Simulation summary

NbAl2 (P6/mmm) | DFT-PBEsol | mean atomic volume: 16.0 Å3/atom
CsTlMoBr6 (P-31c) | r²SCAN+U+rVV10 | mean atomic volume: 39.9 Å3/atom
Rb2KSn2Cl7 (C2/m) | r²SCAN+rVV10 | mean atomic volume: 33.9 Å3/atom
Y5MgCo2 (Immm) | DFT (r2SCAN) | mean atomic volume: 26.3 Å3/atom
RbIF2 (P63/mmc) | vdW-DF3-opt1 | mean atomic volume: 27.7 Å3/atom
W5RuNi2 (P-4m2) | r²SCAN+rVV10 | mean atomic volume: 14.2 Å3/atom
Hf2ZnN (P63/mmc) | DFT (r2SCAN) | mean atomic volume: 15.5 Å3/atom
CaAgAl3 (I4mm) | PET-MAD-S 1.6 (machine-learned potential) | mean atomic volume: 20.5 Å3/atom
Li7O2 (I4/mmm) | DFT (r2SCAN) | mean atomic volume: 12.2 Å3/atom
Mg2AuIn (Fm-3m) | DFT (r2SCAN) | mean atomic volume: 19.6 Å3/atom
LaYCo2Si4 (Pm) | DFT (r2SCAN) | mean atomic volume: 17.0 Å3/atom
AmBr3 (P63/m) | DFT-PBEsol | mean atomic volume: 28.4 Å3/atom
TlMnOSe (P4/nmm) | BEEF-vdW | mean atomic volume: 22.9 Å3/atom
VSe (P63/mmc), -1.6% equibiaxial strain in (0001) | hybrid DFT (HSE06) (remark: not the ground state) | mean atomic volume: 19.0 Å3/atom; vs expt.: unstrained VSe (P63/mmc): volume 16.59 Å³/atom (diffraction)
HfZr7O16 (I-4m2) | DFT (r2SCAN) | mean atomic volume: 11.3 Å3/atom
IrHCl6 (C2/m) | r²SCAN+rVV10 | mean atomic volume: 21.5 Å3/atom